DFT results

At the optB88-vdW level, colquiriite AlCaF6Li shows a cell volume per atom of 12 Å3/atom. In the lab, it shows a volume of 11.63 Å³/atom (diffraction). At the r²SCAN+rVV10 level, a-Zr0.43Si0.29Y0.28O1.86 (remark: a learned potential made the glass) shows a harmonic cV at 100 K of 0.197 J/g·K, a harmonic cV at 150 K of 0.305 J/g·K, a harmonic cV at 200 K of 0.389 J/g·K, a harmonic cV at 250 K of 0.453 J/g·K, a harmonic cV at 300 K of 0.501 J/g·K and a harmonic cV at 400 K of 0.566 J/g·K.